hexagonal Cd₂MnTe₃ [P6₃mc, hexagonal] / MACE-MPA-0 (machine-learned potential) (remark: not the ground state) / bulk modulus: 38 GPa
ScHfP2 [R-3m] / PET-OMAD-S (machine-learned potential) / bulk modulus: 126 GPa
Ta5W5Mo2 [P4/mmm] / r2SCAN / bulk modulus: 263 GPa
SrCaCo(PO4)2 [P-1] / r2SCAN+U / bulk modulus: 84 GPa
tetragonal CsMgAs [P4/nmm, tetragonal] / PET-OMAD-S (machine-learned potential) / bulk modulus: 22 GPa
orthorhombic HfTaGa [Ima2, orthorhombic] / r2SCAN / bulk modulus: 163 GPa
monoclinic CsVOCl₄ [C2, monoclinic] / PET-OMAD-S (machine-learned potential) / bulk modulus: 8 GPa
ZrNb2Al4 [I4/mmm] / r2SCAN / bulk modulus: 137 GPa
monoclinic Ag₄CdHf₂OF₁₂ [C2/m, monoclinic] / r2SCAN+rVV10 / bulk modulus: 52 GPa
orthorhombic SrPdZn [Pnma, orthorhombic] / r2SCAN / bulk modulus: 59 GPa
orthorhombic La₅Ge₂Sb₂ [Cmce, orthorhombic] / r2SCAN+rVV10 / bulk modulus: 43 GPa
tetragonal Mn₂Mo₂Fe [P4/n, tetragonal], superlattice with 2/2 periodicity / SevenNet-l3i5 (machine-learned potential) / bulk modulus: 232 GPa
monoclinic YGa₃Cu₄O₈ [C2/m, monoclinic] / SevenNet-l3i5 (machine-learned potential) / bulk modulus: 139 GPa
tetragonal BaRh₄Sn₆ [I4̄2m, tetragonal] / r2SCAN / bulk modulus: 106 GPa
CoO2 [C2/m] / r2SCAN+U+rVV10 / bulk modulus: 81 GPa
orthorhombic Pd₂PtZn₄ [Cmmm, orthorhombic] / r2SCAN / bulk modulus: 141 GPa
NdNiC2 [Amm2] / r2SCAN / bulk modulus: 154 GPa
Y3SiN [Cmcm] / r2SCAN / bulk modulus: 96 GPa
cubic Ni₂Zn₃Ge [Fd3̄m, cubic] / r2SCAN / bulk modulus: 141 GPa
monoclinic W₂Pt₂AlCu [P2₁/m, monoclinic], superlattice with 2/2 periodicity / MACE-MPA-0 (machine-learned potential) / bulk modulus: 198 GPa
Sn3Si6C [Imm2] / PET-OMAD-S (machine-learned potential) / bulk modulus: 78 GPa
CrSeI [I41md] / r2SCAN+rVV10 / bulk modulus: 38 GPa
Cd3HgS3Te [P3m1] / PET-OMAD-S (machine-learned potential) / bulk modulus: 53 GPa
tetragonal C₈H₈Br₂CoN₄ [I4₁22, tetragonal] / r2SCAN+rVV10 / bulk modulus: 22 GPa
LuAgSi [P-62m] / r2SCAN / bulk modulus: 102 GPa
orthorhombic HfRuIrZn [Pmmm, orthorhombic] / r2SCAN / bulk modulus: 216 GPa
monoclinic SnSb₂O₆ [C2/c, monoclinic] / PBEsol (remark: doubtful: differences from other cells or methods may come from unequal k-meshes, smearings or other settings) / bulk modulus: 101 GPa
triclinic NaPO₃ [P1̄, triclinic] / r2SCAN / bulk modulus: 49 GPa
tetragonal YMg₂Al₅ [I4/mmm, tetragonal] / r2SCAN / bulk modulus: 69 GPa
tetragonal BeTe [P4₂/mnm, tetragonal] / r2SCAN / bulk modulus: 54 GPa [measured: BeTe (zinc blende (B3), F-43m): bulk modulus = 66.8 GPa (powder, 300 K)]
monoclinic ordered WGe₀.₅Si₁.₅ [C2, monoclinic] / PBEsol / bulk modulus: 220 GPa
rhombohedral YFe₃ [R3̄m, rhombohedral] / r2SCAN / bulk modulus: 109 GPa